Simulation summary

[r2SCAN meta-GGA] TiFe6Ge6 [P6/mmm]: mean phonon frequency = 197 cm-1, Debye temperature of the mean phonon frequency = 378 K, widest phonon gap = 0 cm-1, zero point energy = 36.6 meV/atom, isochoric specific heat at 298 K = 0.365 J/(g K)
[r2SCAN meta-GGA] Mg3PtIn [Pmmn]: shear modulus = 27.0 GPa, Young's modulus = 71.2 GPa, Poisson ratio = 0.32, density = 6.23 g/cm³, hydrostatic bulk modulus = 64.6 GPa, universal anisotropy index = 0.66
[r2SCAN meta-GGA] tetragonal AuZr₂ [I4/mmm, no. 139]: volume = 21.1 Å³ per atom [lab value: volume = 20.52 Å³/atom (diffraction)]
[OFR2] orthorhombic Fe₁₁Si [Cmmm, no. 65], nonmagnetic calculation: volume = 10.0 Å³ per atom
[GGA-PBEsol] orthorhombic MnCu₃O₄ [Cmmm, no. 65]: net moment = 0.10 μB per atom
[r2SCAN meta-GGA] orthorhombic In₂Rh₂La₅ [Cmce, no. 64]: energy of formation = -0.61 eV per atom
[r2SCAN meta-GGA] rhombohedral Pd₃Mg₃Sc [R3m, no. 160]: states at the Fermi level = 0.33 per eV per atom
[r2SCAN+rVV10] monoclinic Ba₃Ge₂N₂ [P2₁/m, no. 11]: mean phonon frequency (Ba) = 93 cm-1, mean phonon frequency (Ge) = 156 cm-1, mean phonon frequency (N) = 358 cm-1
[GGA-PBE] AlB2-type lutetium diboride [P6/mmm, no. 191]: energy of formation = -0.68 eV per atom
[r2SCAN meta-GGA] MgLaY [I4mm], +2.25% shear strain between [110] and [001]: lowest optical phonon at the zone centre (negative if imaginary) = 47.15 cm⁻¹
[r2SCAN+rVV10] Na2LiHgCl5 [Cmc21]: volume = 22.4 Å³ per atom
[HSE06 hybrid DFT] rhombohedral ZrIn₂I₆ [R-3, no. 148]: calculated least direct gap = 2.05 eV, calculated band gap with spin-orbit coupling = 1.90 eV, calculated least direct gap with spin-orbit coupling = 1.99 eV